Computed values

Compound & Symmetry & Case & Functional & Remark & Result & measured \\
\hline
SrPdSi & P63/mmc & - & hybrid DFT (HSE06) & - & density of states within about 0.2 eV of the Fermi level 0.717 states/eV per atom; elastic constant C11 91.41 GPa; elastic constant C12 106.5 GPa; elastic constant C13 42.29 GPa; elastic constant C33 76.95 GPa; elastic constant C44 24.58 GPa & - \\
Sn5Si2C & P3m1 & at a pressure of 8 GPa & r2SCAN+SOC & - & density of states within about 0.2 eV of the Fermi level 0.189 states/eV per atom & - \\
HfAgZn & P-62m & - & BEEF-vdW & - & density of states within about 0.2 eV of the Fermi level 0.492 states/eV per atom & - \\
SnTe3 & P4/nmm & started as P21/m & rVV10 & - & density of states within about 0.2 eV of the Fermi level 0.508 states/eV per atom; energy relative to the P4/nmm structure 0.00 meV/atom & - \\
CoIr2Pd2 & I4/mmm & - & DFT-PBEsol & doubtful: two programs disagree under PBEsol & density of states within about 0.2 eV of the Fermi level 1.442 states/eV per atom & - \\
CaCu5-type YCo5 & - & - & r2SCAN+rVV10 & doubtful: the cells may be in different spin or electronic states, so their differences needn't come from the stated change & density of states within about 0.2 eV of the Fermi level 1.163 states/eV per atom; spin polarisation near the Fermi level -77.04 %; largest spin moment on one atom 1.743 μB & ordered moment 1.72 μB (for Co, polarized neutron diffraction) \\
MgIn3 & Pm-3m & - & DFT-PBEsol & - & density of states within about 0.2 eV of the Fermi level 0.387 states/eV per atom; Drude plasma energy (mean over directions) 8.661 eV; resistivity times mean free path, ρλ (mean over directions) 9.542 10⁻¹⁶ Ω m² & - \\
Na2AgAuSe2 & P-6m2 & at the lattice parameters of Na2AgAuTe2 & DFT (r2SCAN) & - & density of states within about 0.2 eV of the Fermi level 0.045 states/eV per atom & - \\
ordered ZrS0.5Se0.5Te & P3m1 & +0.5% [11-20] uniaxial strain & r2SCAN+D3(BJ) & - & density of states within about 0.2 eV of the Fermi level 0.118 states/eV per atom; energy relative to the unstrained cell 0.158 meV/atom; uniaxial stress, positive in tension 0.422 GPa & - \\
La2NiO4 & I4/mmm & - & rMS-RPBEl & not the ground state & density of states within about 0.2 eV of the Fermi level 0.156 states/eV per atom; spin polarisation near the Fermi level -57.53 %; largest spin moment on one atom 1.606 μB & La2NiO4 (P42/ncm): ordered moment 1.7 μB (for Ni, roughly) \\
Nb2Mo & I4/mmm & (100) surface, 8.0 Å film & r2SCAN+rVV10 & - & density of states within about 0.2 eV of the Fermi level 0.940 states/eV per atom & - \\
Sc6Al2CN & Fm-3m & +2.4% [111] uniaxial strain & rev-vdW-DF2 & - & density of states within about 0.2 eV of the Fermi level 0.347 states/eV per atom & - \\
In2CoAu3Sn3 & P3m1 & - & DFT (r2SCAN) & not the ground state & density of states within about 0.2 eV of the Fermi level 0.497 states/eV per atom; spin polarisation near the Fermi level -43.48 %; largest spin moment on one atom 2.183 μB & - \\
CoNiCuSn2 & P3m1 & +2% biaxial strain in the (11-20) plane & r2SCAN+rVV10 & - & density of states within about 0.2 eV of the Fermi level 0.554 states/eV per atom; energy relative to the unstrained cell 8.528 meV/atom; mean in-plane stress, positive in tension 4.254 GPa & - \\
(10-10) HfPdSi surface & P-62m & 13.2 Å thick & DFT-PBEsol & - & density of states within about 0.2 eV of the Fermi level 0.349 states/eV per atom & - \\
AgZrPd2 & P63/mmc & - & vdW-DF-cx & - & density of states within about 0.2 eV of the Fermi level 0.491 states/eV per atom & - \\
Ni2AgAl3 & P4/mmm & - & rev-vdW-DF2 & - & density of states within about 0.2 eV of the Fermi level 0.311 states/eV per atom & - \\
ScRhSi & P-62m & - & hybrid DFT (HSE06) & - & density of states within about 0.2 eV of the Fermi level 0.245 states/eV per atom & - \\
NaPoSe2 & I41/amd & (101) surface, 5.3 Å film & hybrid DFT (HSE06) & - & density of states within about 0.2 eV of the Fermi level 0.328 states/eV per atom & - \\
LaAuAs & P63/mmc & - & hybrid DFT (HSE06) & - & density of states within about 0.2 eV of the Fermi level 0.649 states/eV per atom & - \\
ZrTi2N3 & I4/mmm & -2.25% strain along [110], no Poisson relaxation & BLYP & - & density of states within about 0.2 eV of the Fermi level 0.409 states/eV per atom; energy relative to the unstrained cell 8.775 meV/atom; uniaxial stress, positive in tension -12.25 GPa & - \\
(001) Co2Pt surface & I41/amd & 5.5 Å thick & PBEsol+SOC & - & density of states within about 0.2 eV of the Fermi level 1.552 states/eV per atom; largest spin moment on one atom 1.931 μB; largest orbital moment on one atom, in size 0.104 μB & - \\
L12 Ni3Fe & Pm-3m & -1% [110] uniaxial strain & hybrid DFT (HSE06) & - & density of states within about 0.2 eV of the Fermi level 0.178 states/eV per atom; spin polarisation near the Fermi level 23.98 %; largest spin moment on one atom 3.568 μB; energy relative to the unstrained cell 1.069 meV/atom; uniaxial stress, positive in tension -2.916 GPa & unstrained Ni3Fe (Pm-3m): ordered moment 2.97 μB (for Fe, neutron diffraction) \\
Mo3VSe7Te & Cm & 2D form, 2-layer & DFT (LDA) & - & density of states within about 0.2 eV of the Fermi level 0.484 states/eV per atom & - \\